chalcopyrite zinc germanium dinitride by PBEsol (remark: without LO-TO splitting) → highest zone-center phonon 743 cm⁻¹; vs measured: ZnGeN2 (Pna21): highest zone-centre phonon = 785.9 cm⁻¹ (single crystal, polarized micro-Raman)
Al2Ga5P3Sb4 (space group R3m), pressure: 3 GPa by PBEsol (remark: without LO-TO splitting) → highest zone-center phonon 452 cm⁻¹
Al4Ga3Sb7 (space group R3m) by PBEsol (remark: without LO-TO splitting) → highest zone-center phonon 325 cm⁻¹
InGeIrO6 (space group P-31c) by r2SCAN (remark: without LO-TO splitting) → highest zone-center phonon 721 cm⁻¹